{"formula": "Al3 Ge2 Mn3 Si1", "sg": "Fmm2, #42", "xc": "PBEsol", "remark": "doubtful", "effective mass of electrons [m_0]": 0.96}
{"formula": "Au3 Ca1 Pt1", "sg": "Cmcm, #63", "xc": "r2SCAN", "density of electronic states at εF [per eV per atom]": 0.35}
{"formula": "Fe1 Pd2 Pt2", "sg": "I4/mmm, #139", "xc": "r2SCAN", "volume scaling exponent of the magnetic moment": 0.40, "K [GPa]": 209}
{"formula": "Ba4 C1 O9 Tl2", "sg": "Cm, #8", "xc": "HSE06", "theoretical direct gap Eg^dir [eV]": 3.36, "theoretical fundamental gap including spin–orbit effects [eV]": 2.71, "theoretical smallest direct gap including spin–orbit coupling (SOC) [eV]": 3.37}
{"formula": "w-boron arsenide", "xc": "HSE06 with spin–orbit coupling", "Seebeck coefficient S (undoped, DOS scattering, 900 K) [uV/K]": 606}
{"formula": "C11H6Li2N6O", "sg": "Ima2", "xc": "r2SCAN+rVV10", "shortest C–H bond length [Å]": 1.09, "shortest C–N bond length [Å]": 1.16, "shortest C–O bond length [Å]": 1.23, "shortest C–C distance [Å]": 1.39, "shortest Li–N bond length [Å]": 1.97}
{"formula": "Mg3HgS4", "sg": "P-43m", "xc": "r2SCAN", "remark": "signs depend on the cell's orientation", "piezoelectric coefficient e14 [C m⁻²]": 0.35}
{"formula": "Co1 Na5 O4", "sg": "Pbca, #61", "xc": "r2SCAN+U", "average Na Bader charge [e]": 0.85, "average Co Bader charge [e]": 1.45, "average O Bader charge [e]": -1.43}
{"formula": "Sc on Ga2AsSb(001)", "xc": "r2SCAN", "interfacial energy [J m⁻²]": -3.53}
{"formula": "cubic TiIr3(110) deposited on tetragonal copper aluminum disulfide (110)", "xc": "r2SCAN+rVV10", "shortest interatomic distance across the interface [Å]": 2.25, "interfacial dipole [eV]": -0.0659}
{"formula": "Co3 O6 Tl1", "sg": "C2/m, #12", "xc": "r2SCAN+U shifted to the HSE06 gap", "theoretical absorption onset relative to the band gap [eV]": 0.15, "optical absorption edge at 10 μm⁻¹ (direct transitions only) [eV]": 2.89, "direct optical absorption coefficient α at λ = 589 nm [per μm]": 0.00, "ideal solar cell efficiency for a 0.5 μm thick absorber with direct absorption only [%]": 9.3}
{"formula": "C4 Cs1 I18 Y10", "sg": "P-1, #2", "xc": "r2SCAN+rVV10 shifted to the HSE06 gap", "refractive index at 56° from [001] at a wavelength of 589 nm": 2.39, "n (λ = 589 nm, E at 18° to a)": 2.61, "refractive index at 37° from [001] at a wavelength of 589 nm": 2.75}
{"formula": "Ba1 In1 Li1 O3", "sg": "P21/m, #11", "xc": "r2SCAN shifted to the HSE06 gap", "n (λ = 589 nm, E at 36° to a)": 1.94, "refractive index at 18° from [001] at a wavelength of 589 nm": 1.96, "real part of the refractive index for E ∥ b at 589 nm": 1.97}
{"formula": "yttrium chromite", "sg": "Pnma, #62", "xc": "Boltzmann equation in r2SCAN", "remark": "without scattering by spins", "κph anisotropy (most conductive over least conductive direction) at room temperature in r2SCAN": 1.02, "κ_lat along the lowest-conductivity axis (T = 300 K, r²SCAN) [W/m-K]": 9.56, "average lattice thermal conductivity at room temperature from the Boltzmann transport equation with r2SCAN [W/m-K]": 9.63}
{"formula": "Al1 S1 Y3", "sg": "Pnma, #62", "xc": "r2SCAN+rVV10", "electron count per formula unit in the interstitial region": 0.05}
{"formula": "As1 Ca1 O8 P1 Th1", "sg": "I-4m2, #119", "xc": "r2SCAN", "E_form [eV atom⁻¹]": -2.88}
{"formula": "Ba2 Cu2 F12 Ga1", "sg": "P-1, #2", "xc": "r2SCAN", "G [GPa]": 29.6, "Young's modulus (Y) [GPa]": 77.3, "Poisson ratio (ν)": 0.30, "mass density [g/cc]": 5.20, "K [GPa]": 65.2, "universal elastic anisotropy index": 0.49}
{"formula": "Co1 Ti1 Zr1", "sg": "P4/nmm, #129", "xc": "r2SCAN", "CIELAB lightness": 77, "CIE a*": 5, "CIELAB yellow-blue coordinate b*": -2, "CIELAB chroma C*": 6}
{"formula": "B3 Hf2", "sg": "Cmcm, #63", "case": "(100) face, 3.4 Å film", "xc": "HSE06", "E_vac − EF [eV]": 4.12}
{"formula": "Ca3 O18 Sc2 Se6", "sg": "R-3c, #167", "case": "at 300 K", "xc": "r2SCAN", "median MFP of heat-carrying phonons [nm]": 23, "median speed of heat-carrying phonons [km s⁻¹]": 2.5, "median phonon lifetime (heat-carrying modes) [ps]": 6.9}
{"formula": "cassiterite (tin dioxide)", "xc": "PET-OMat-S (machine-learned potential)", "mean atomic volume [Å^3/atom]": 12.6, "measured": "volume 11.91 Å³/atom (diffraction)"}
{"formula": "Ag2ZnSnTeS3", "sg": "Cm", "xc": "r2SCAN+rVV10", "specific heat at constant volume at 298 K [J g⁻¹ K⁻¹]": 0.299}
{"formula": "NaLi4TaO5", "sg": "C2/m", "xc": "r2SCAN", "E_form [eV atom⁻¹]": -2.44}
{"formula": "Mg3Rh3Bi", "sg": "R-3m", "xc": "r2SCAN", "ρ × λ (worst axis) [×10⁻¹⁶ Ω m²]": 22.5}
{"formula": "Sc2ZrTe5", "sg": "P1", "case": "no spin", "xc": "r2SCAN+rVV10", "mass density [g/cc]": 5.54, "energy of cohesion [eV atom⁻¹]": 4.55}
{"formula": "Y2(CN2)3", "sg": "R-3c", "case": "electrons", "xc": "HSE06 with spin–orbit coupling", "thermopower S with 1e+18 carriers/cm³ at 600 K [uV/K]": -758, "thermopower S with 1e+19 carriers/cm³ at 600 K [uV/K]": -559, "thermopower S with 1e+20 carriers/cm³ at 600 K [uV/K]": -362, "thermopower S with 1e+21 carriers/cm³ at 600 K [uV/K]": -169}
{"formula": "Er1 Ni1 P1", "sg": "P63/mmc, #194", "xc": "HSE06", "remark": "4f levels left out", "theoretical electronic band gap [eV]": 0.00}
{"formula": "Ca13 F43 In6", "sg": "R3, #146", "xc": "r2SCAN", "avg. Bader vol. (Ca) [Å³]": 11.4, "avg. Bader vol. (In) [Å³]": 10.8, "avg. Bader vol. (F) [Å³]": 12.8}
{"formula": "Mn1 S4 Ta1", "sg": "Pmn21, #31", "xc": "r2SCAN+rVV10", "Mn 3d PDOS per atom integrated over occupied states": 5.3, "occupied Mn 3d band centre relative to EF [eV]": -3.96, "Ta 5d PDOS per atom integrated over occupied states": 3.7, "S 3p PDOS per atom integrated over occupied states": 4.5, "occupied S 3p band centre relative to EF [eV]": -3.77}
{"formula": "Ca1 Mg30 O32 V1", "sg": "P4/mmm, #123", "xc": "r2SCAN+U", "local magnetic moment on V [Bohr magnetons]": 2.22}
{"formula": "UTiF7", "sg": "P21", "xc": "r2SCAN+U", "E_form [eV atom⁻¹]": -3.87}
{"formula": "Ba1 Sr1 Zn1", "sg": "F-43m, #216", "xc": "AM05", "lowest zone-centre optic mode frequency (negative when imaginary) [cm^-1]": 89.20}